Calculated properties

| Compound | Symmetry | Case | Method | Remark | Result | experiment |
|---|---|---|---|---|---|---|
| C12H8MnN10 | P-1, triclinic | - | r²SCAN+rVV10 | - | vibrational entropy (50 K) 68 J/(mol K); vibrational entropy (100 K) 167 J/(mol K); vibrational entropy (200 K) 322 J/(mol K); vibrational entropy (298 K) 450 J/(mol K); vibrational entropy (600 K) 753 J/(mol K); vibrational entropy (1000 K) 1051 J/(mol K) | - |
| G-phase Nb6Co16Ge7 | - | - | DFT-r2SCAN | - | energy above hull 111 meV/atom; cohesive energy 5.09 eV/atom; states at Fermi level 0.44 per eV per atom; unenhanced Sommerfeld coefficient 30.2 mJ/(mol K²); density 9.09 g/cm³ | - |
| Ag2Pd2SnSb | P4mm, tetragonal | - | PBEsol+DMFT | - | electronic heat capacity coefficient γ 5.382 mJ/(mol K²) | - |
| Pd14InGa | P4/mmm | - | DFT-r2SCAN | - | energy above hull 17 meV/atom; cohesive energy 4.16 eV/atom; states at Fermi level 1.03 per eV per atom; unenhanced Sommerfeld coefficient 38.7 mJ/(mol K²); density 11.51 g/cm³ | - |
| α-quartz SiO2 | P3_221, trigonal | under an applied pressure of 3 GPa | PET-OMAD-S (machine-learned potential) | - | lowest optical phonon at the zone centre (negative if imaginary) 134.6 cm⁻¹; mean linear thermal expansion coefficient at 300 K 9.623 10⁻⁶/K; thermal expansion coefficient across the c axis at 300 K 11.75 10⁻⁶/K; thermal expansion coefficient along the c axis at 300 K 5.375 10⁻⁶/K; mean Grüneisen parameter at 300 K 0.644; heat capacity at constant pressure at 300 K 45.18 J/(mol K) | SiO2 (P3121) at ambient pressure: linear thermal expansion coefficient = 12.2 10⁻⁶/K (in the basal plane, 293 K); SiO2 (low quartz, P3121) at ambient pressure: linear thermal expansion coefficient = 14 10⁻⁶/K (along c, 273 to 833 K); SiO2 (quartz, P3121) at ambient pressure: linear thermal expansion coefficient = 13 10⁻⁶/K (293 K), heat capacity = 45.3 J/(mol K) (single crystal, 293 K); SiO2 (α-quartz, P3121) at ambient pressure: Grüneisen parameter = 0.667 (293 K, from measured expansion, bulk modulus and heat capacity) |
| alpha-SnO | P4/nmm, tetragonal | - | r²SCAN+rVV10 | - | vibrational entropy (50 K) 6.4 J/(mol K); vibrational entropy (100 K) 18.0 J/(mol K); vibrational entropy (200 K) 39.0 J/(mol K); vibrational entropy (298 K) 55.2 J/(mol K); vibrational entropy (600 K) 87.4 J/(mol K); vibrational entropy (1000 K) 112.2 J/(mol K) | standard entropy = 56.5 J/(mol K) (romarchite) |
| TiAl5 | Cmmm | - | PBEsol+DMFT | - | electronic heat capacity coefficient γ 10.650 mJ/(mol K²) | - |
| MgAg4Al | Amm2, orthorhombic | - | DFT-r2SCAN | - | energy above hull 23 meV/atom; cohesive energy 2.89 eV/atom; states at Fermi level 0.28 per eV per atom; unenhanced Sommerfeld coefficient 3.96 mJ/(mol K²); density 7.85 g/cm³ | - |
| AgMnO3 | Cmmm | - | r²SCAN+U | - | energy above hull 44 meV/atom; states at Fermi level 0.28 per eV per atom; unenhanced Sommerfeld coefficient 3.35 mJ/(mol K²); density 6.45 g/cm³ | - |
| Mn3NiAl4 | P4/mmm, tetragonal | - | DFT-r2SCAN | - | energy above hull 5 meV/atom; cohesive energy 4.00 eV/atom; states at Fermi level 0.40 per eV per atom; unenhanced Sommerfeld coefficient 7.60 mJ/(mol K²); density 5.18 g/cm³ | - |
| Al3O4F | Cc | - | DFT-r2SCAN | - | vibrational entropy (50 K) 0.8 J/(mol K); vibrational entropy (100 K) 10.4 J/(mol K); vibrational entropy (200 K) 48.8 J/(mol K); vibrational entropy (298 K) 92.8 J/(mol K); vibrational entropy (600 K) 202.4 J/(mol K); vibrational entropy (1000 K) 296.8 J/(mol K) | - |
| La3Al | Pmmn, orthorhombic | - | DFT-r2SCAN | - | energy above hull 26 meV/atom; cohesive energy 4.08 eV/atom; states at Fermi level 1.06 per eV per atom; unenhanced Sommerfeld coefficient 10.00 mJ/(mol K²); density 6.00 g/cm³ | La3Al (hexagonal, P63/mmc): density = 5.971 g/cm³ (X-ray density) |
| amorphous As10In6Te76Se8 | - | - | r²SCAN+rVV10 | a learned potential made the glass | vibrational entropy at 300 K 6.03 k_B per atom; zero-point energy 17.8 meV/atom | - |
| Ag3CrI2F6 | C2/m, monoclinic | - | r²SCAN+U | - | energy above hull 94 meV/atom; states at Fermi level 0.13 per eV per atom; unenhanced Sommerfeld coefficient 3.6 mJ/(mol K²); density 5.46 g/cm³; formation energy with spin-orbit coupling -1.568 eV/atom | - |
| ScGaO2 | P2_1/c, monoclinic | - | PET-MAD, harmonic, on a structure that the potential relaxed and DFT didn't | - | ratio of the lowest phonon gap's upper edge to its lower (1 if there is no gap) by a learned potential 1; zero-point energy by a learned potential 60.9 meV per atom; vibrational entropy at 298 K by a learned potential 82.8 J/(mol K) | - |
| Ni3Si | Pm-3m | - | PBEsol+DMFT at 600 K with a fixed double counting | - | magnetic ions' share of the states at the poorer edge of the gap by DMFT, taken as 0 if there is no gap or a wide band sets it 0.00 %; electronic heat capacity coefficient by DMFT 7.2 mJ/(mol K²) | - |
| Ba3Rh2MoO9 | P6_3/mmc, hexagonal | - | DFT-r2SCAN | - | vibrational entropy (50 K) 30 J/(mol K); vibrational entropy (100 K) 98 J/(mol K); vibrational entropy (200 K) 230 J/(mol K); vibrational entropy (298 K) 339 J/(mol K); vibrational entropy (600 K) 568 J/(mol K); vibrational entropy (1000 K) 752 J/(mol K) | - |
| Ba2(NO3)(OH)3 | P-62m, hexagonal | - | DFT-r2SCAN | - | isochoric heat capacity (50 K) 64 J/(mol K); isochoric heat capacity (100 K) 118 J/(mol K); isochoric heat capacity (200 K) 172 J/(mol K); isochoric heat capacity (298 K) 203 J/(mol K); isochoric heat capacity (600 K) 246 J/(mol K); isochoric heat capacity (1000 K) 265 J/(mol K) | - |
| Hf3Zr3PtNi | R3, rhombohedral | - | PBEsol+DMFT | - | electronic heat capacity coefficient γ 24.624 mJ/(mol K²) | - |
| CsNdP4O12 | P2_1, monoclinic | - | DFT-r2SCAN | - | vibrational entropy (50 K) 47 J/(mol K); vibrational entropy (100 K) 117 J/(mol K); vibrational entropy (200 K) 245 J/(mol K); vibrational entropy (298 K) 349 J/(mol K); vibrational entropy (600 K) 587 J/(mol K); vibrational entropy (1000 K) 792 J/(mol K) | - |
| NbV2S6 | P-31m, trigonal | - | PBEsol+DMFT | - | electronic heat capacity coefficient γ 34.083 mJ/(mol K²) | - |
| CuNi3O4 | Cmmm, orthorhombic | - | r²SCAN+U | - | isochoric heat capacity (50 K) 16.0 J/(mol K); isochoric heat capacity (100 K) 64.0 J/(mol K); isochoric heat capacity (200 K) 132.0 J/(mol K); isochoric heat capacity (298 K) 162.4 J/(mol K); isochoric heat capacity (600 K) 188.8 J/(mol K); isochoric heat capacity (1000 K) 196.0 J/(mol K) | - |
| Au2CoSn | Fm-3m | - | PBEsol+DMFT | not the ground state | electronic heat capacity coefficient γ 190.00 mJ/(mol K²) | - |
| Sc2CoAs | Amm2, orthorhombic | - | PBEsol+DMFT | - | electronic heat capacity coefficient γ 8.888 mJ/(mol K²) | - |